formula	space group	case	method	remark	result	expt.
Sc2AsS	R-3m, no. 166	-	r²SCAN	-	ρ(300 K) 19 μΩ cm	-
B2 YRh	Pm-3m, no. 221	-	DFT-LDA	doubtful	DOS near EF (about ±0.2 eV) 0.518 states/eV per atom; mean Fermi velocity ⟨vF⟩ 4.891 10⁵ m/s	-
cubic boron phosphide	-	at a pressure of 3 GPa	PET-MAD-S 1.6 (machine-learned potential)	-	average κL at 300 K 493.4 W/(m K); mean phonon thermal conductivity κph at 300 K, excluding phonon-isotope scattering 545.9 W/(m K)	BP (F-43m) at ambient pressure: thermal conductivity = 540 W/(m K)
C15 Zn2Zr	-	neutral antisite Zn on the Zr sublattice (ZnZr), 24-atom supercell	GGA-PBEsol	-	DOS near EF (about ±0.4 eV) 0.770 states/eV per atom	-
SrAgTeF	P4/nmm, no. 129	-	r²SCAN+rVV10	-	cell volume per atom 22 Å³ per atom	-
Pt2PBr	R3m	sheet, 2 layers	PBE+D3(BJ)	-	cleavage energy 0.6 J m-2	-
BiPd	P2_13, no. 198	-	r²SCAN	-	formation energy from the elements -0.1 eV/atom	-
GeBi2Te4	R-3m, no. 166	freestanding sheet, 1-layer-thick film	rVV10	-	cleavage energy 0.4 J m-2	-
Ti4Li2N5	P-3m1, no. 164	-	linear response in r²SCAN	-	electron-phonon mass enhancement parameter λ at the r2SCAN level 0.99	-
Bi2Au3NaRb2	R3m, no. 160	-	r²SCAN+rVV10	-	density ρ 8.26 g cm⁻³; ΔE vs. competing phases 31 meV atom⁻¹; cohesive energy 2.77 eV/atom	-
cubic gallium(III) phosphide	-	-0.8% isotropic strain within the (001) plane	GFN1-xTB (tight binding)	-	cell volume per atom 22 Å³ per atom	unstrained GaP (F-43m): volume = 20.24 Å³/atom (diffraction)
rhombohedral antimony triiodide	R-3, no. 148	-	r²SCAN+D4	-	magnetic moment 0.0 μB per atom	-
TaPdCu3Te4	P-43m, no. 215	-	r²SCAN+rVV10	-	density ρ 7.50 g cm⁻³; cohesive energy 4.07 eV/atom	-
YUAs2	R-3m	-	GGA-PBE	-	density ρ 8.11 g cm⁻³; ΔE vs. competing phases -10 meV atom⁻¹; cohesive energy 5.26 eV/atom; N(EF) 0.71 per eV per atom	-
ZrLaO2N	Pnma, no. 62	-	GGA-PBE	-	density ρ 6.44 g cm⁻³; cohesive energy 7.13 eV/atom	-
Zn3WN4	Pmn21	-	r²SCAN, averaged at 300 K	-	avg. mh* 1.55 mₑ	-
ReAlO2F4	P4/mmm, no. 123	-	r²SCAN+rVV10	-	density ρ 5.16 g cm⁻³; ΔE vs. competing phases 71 meV atom⁻¹; cohesive energy 5.47 eV/atom; N(EF) 0.13 per eV per atom	-
TiLaSrO4	C2/m, no. 12	-	r²SCAN	-	ΔE vs. competing phases 25 meV atom⁻¹	-
LiNbO3 (LN)	Ama2, no. 40	-	r²SCAN	-	density ρ 1.97 g cm⁻³; cohesive energy 5.92 eV/atom	LiNbO3 (point group 3m, R3c): density = 4.7 g/cm³ (single crystal)
CoMnSmSiC	Amm2, no. 38	-	r²SCAN	-	formation energy from the elements -0.5 eV/atom	-
pyrite-type ruthenium ditelluride	-	element: Te	r²SCAN+rVV10, harmonic	-	single-axis r.m.s. atomic displacement √⟨u²⟩ of Te at T = 298 K (r2SCAN with van der Waals correction) 0.060 Å	-
K3InF6	R-3	-	r²SCAN	-	density ρ 3.19 g cm⁻³; ΔE vs. competing phases 9 meV atom⁻¹; cohesive energy 4.01 eV/atom	-
SnCdCa	F-43m, no. 216	-	r²SCAN	-	density ρ 5.36 g cm⁻³; cohesive energy 2.63 eV/atom; N(EF) 0.09 per eV per atom	-
cubic aluminum arsenide	-	+1.5% biaxial (110) strain at constant perpendicular cell length	GGA-PBEsol	-	computed minimum vertical band gap 1.564 eV	unstrained AlAs (zincblende, F-43m): smallest direct gap = 3.02 eV (300 K)